First-principles data

With r2SCAN, we obtain for orthorhombic La3Ir2Sn7 (No. 65) a real permittivity ε′ at 633 nm of 3.2 and an ε″(633 nm) of 24.
With r2SCAN, we obtain for cubic K3Zn4F12 (No. 229) an electronic DOS at the Fermi energy of 0.31 per eV per atom.
With r2SCAN, we obtain for trigonal Zr2CuZn6 (No. 164) a magnitude of CQ(Cu) of 7.32 MHz, a frequency of the uppermost Cu NQR line of 3.66 MHz, a principal EFG component Vzz at the Zn site of 2.55 ×10²¹ V/m², a ηQ(Zn) of 0.35, a magnitude of CQ(Zn) of 7.53 MHz and a frequency of the uppermost Zn NQR line of 2.21 MHz.
Calculations on hexagonal Yb5Ge3 (No. 193) with r2SCAN yield a calculated electronic band gap of 0.0 eV.
With r2SCAN+U, we obtain for FeGaIrO6 (P-31c) a maximum spin moment within an atomic sphere of 4.01 Bohr magnetons and an altermagnetic stabilisation energy, min E_other − min EAM of -60 meV per magnetic atom.
Calculations on free holes in triclinic InPSeS3 (No. 1) with HSE06+SOC yield a peak thermoelectric power factor per relaxation time at 300 K of 8.5 ×10¹⁰ W/(m K² s), a peak thermoelectric power factor per relaxation time at 600 K of 22 ×10¹⁰ W/(m K² s) and a peak thermoelectric power factor per relaxation time at 900 K of 31 ×10¹⁰ W/(m K² s).
Calculations on a self-trapped hole polaron in hexagonal Ba4Nb2O9 (No. 176) with r2SCAN yield an EST of 0.92 eV, a level position above the VBM of 2.43 eV and a lattice deformation energy of 1.51 eV.
Calculations on the N_O defect in amorphous zirconium-silicon-oxygen (16.7 at.% Zr, 16.7 at.% Si and 66.7 at.% O) (arithmetic mean over sites, Fermi level at EV, with respect to molecular N2 and molecular O2) with r2SCAN (remark: the same calculation in HSE06 failed its lab check; a learned potential made the glass) yield a defect formation energy E_f in the +1 charge state of 4.15 eV, a defect formation energy E_f in the 0 charge state of 5.21 eV and a defect formation energy E_f in the -1 charge state of 6.63 eV.
Calculations on rhombohedral Li6BiP (No. 166) with r2SCAN shifted to the HSE06 gap yield an ordinary-ray index of refraction at a wavelength of 589 nm of 3.36 and a refractive index nc at 589 nm of 3.38.
Calculations on monoclinic Tl3Hg2USe6 (No. 12) with r2SCAN+rVV10 yield a closest Hg–Se contact distance of 2.53 angstrom, a closest U–Se contact distance of 2.68 angstrom and a closest Tl–Se contact distance of 3.10 angstrom.
With HSE06, we obtain for C35H4 (P-1) a calculated electronic band gap of 0.1 eV.
Calculations on rhombohedral Sr2Ag6Zn3 (No. 167) with r2SCAN yield a principal EFG component Vzz at the Zn site of -2.42 ×10²¹ V/m², a ηQ(Zn) of 0.65, a magnitude of CQ(Zn) of 7.14 MHz and a frequency of the uppermost Zn NQR line of 2.00 MHz.
Calculations on tetragonal VCr4Al (No. 123) with SevenNet-l3i5 (machine-learned potential) yield a bulk modulus B of 187 GPa.
Calculations on orthorhombic SrYAgSeS2 (No. 63) with r2SCAN yield a calculated electronic band gap of 1.9 eV.
With LDA, we obtain for monoclinic CsInSe3 (No. 9) (fixed CsAlSe3 cell) a calculated smallest valence-to-conduction band gap at the same k-point of 1.588 eV.
Calculations on CoAl2 (Fddd) with r2SCAN yield a real permittivity ε′ at 633 nm of 1.7 and an ε″(633 nm) of 14.
With r2SCAN, we obtain for Ag3SiF7 (Cm) a calculated energy gap of the non-polar reference of 1.54 eV.
Calculations on a (111) slab of monoclinic rubidium tetrachloroaurate (No. 15) with r2SCAN+rVV10 yield a surface energy γ of 0.2 J m⁻².
With r2SCAN, we obtain for orthorhombic Zr5Pt (No. 65) a shear modulus of 34.0 GPa, a modulus of elasticity in tension of 92.7 GPa, a Poisson ratio (ν) of 0.36, a volumetric mass density of 8.46 g/cm³, a bulk modulus of 112 GPa and a universal anisotropy of 1.1.
With r2SCAN, we obtain for monoclinic Y2Pd3Au2 (No. 12) a real permittivity ε′ at 633 nm of 0.45 and an ε″(633 nm) of 14.
Calculations on hexagonal Hf3AlB8 (No. 191) with r2SCAN yield a real permittivity ε′ at 633 nm of 4.2 and an ε″(633 nm) of 19.
With r2SCAN, we obtain for trigonal Y2MgO4 (No. 164) a calculated electronic band gap of 4.6 eV.
With optB86b-vdW, we obtain for rhombohedral ruthenium (No. 166) an atomic volume of 14 Å^3/atom. As measured, Ru (P63/mmc) has a volume of 13.57 Å³/atom (diffraction).
Calculations on monoclinic La3NTe3 (No. 12) with r2SCAN+rVV10 shifted to the HSE06 gap yield a b-axis refractive index at 589 nm of 3.23, a RI (λ = 589 nm, ⊥ ab plane) of 3.24 and an index of refraction for a-polarized light (589 nm) of 3.36.
With r2SCAN, we obtain for cubic Nb15VMn16 (No. 225) a volumetric mass density of 8.58 g/cm³, an energy above the convex hull of competing phases of 64 meV per atom, a cohesive energy (E_coh) of 4.74 eV/atom and a D(EF) of 0.34 per eV per atom.
Calculations on cubic Ta3Ir (No. 223) with r2SCAN yield an atomic volume of 17 Å^3/atom.
Calculations on tetragonal Sr2AuZn4Sn3 (No. 115) with r2SCAN yield a Sr 4d projected DOS at the Fermi level (states/eV per Sr atom) of 0.32, an Au 5d projected DOS at the Fermi level (states/eV per Au atom) of 0.061, a Zn 3d projected DOS at the Fermi level (states/eV per Zn atom) of 0.009, a Sn 5s projected DOS at the Fermi level (states/eV per Sn atom) of 0.020 and a Sn 5p projected DOS at the Fermi level (states/eV per Sn atom) of 0.35.
With r2SCAN+SOC, we obtain for holes in Pb2O3 (Cmcm) (remark: The undoped crystal's own electrons and holes change the coefficient by 10 μV/K or more up to 10¹⁸ per cm³ at 900 K, and the second set's often at heavier doping and lower temperature too. Those values hang on the gap, and on giving electrons and holes the same relaxation time. r2SCAN usually makes a gap too narrow. HSE06 gives these bands a gap of 1.86 eV) a peak thermoelectric power factor per relaxation time at 900 K of 53 ×10¹⁰ W/(m K² s).
Calculations on Magnéli phase V6O11 with r2SCAN yield a site magnetic moment (max.) of 1.26 Bohr magnetons, a net magnetization of 0.55 T, a magnitude of the spin polarization at the Fermi level of 100 % and an energy by which FM order is favored over the best competing order of 13 meV per magnetic atom.
Calculations on Hf2MoCu (Fm-3m) with r2SCAN yield a mean atoms-in-molecules (AIM) charge on Hf of 1.20 e, a mean atoms-in-molecules (AIM) charge on Mo of -1.45 e and a mean atoms-in-molecules (AIM) charge on Cu of -0.94 e.
Calculations on monoclinic SrVSiO5 (No. 15) with r2SCAN+U yield a calculated min. direct gap of 0.88 eV.
Calculations on a-Si0.77Al0.15Na0.08Ox with r2SCAN+rVV10 (remark: a learned potential made the glass; the cells have voids; this method failed its lab check; its conductivities tend to be low) yield a κAF(600 K) of 1.06 W/m·K.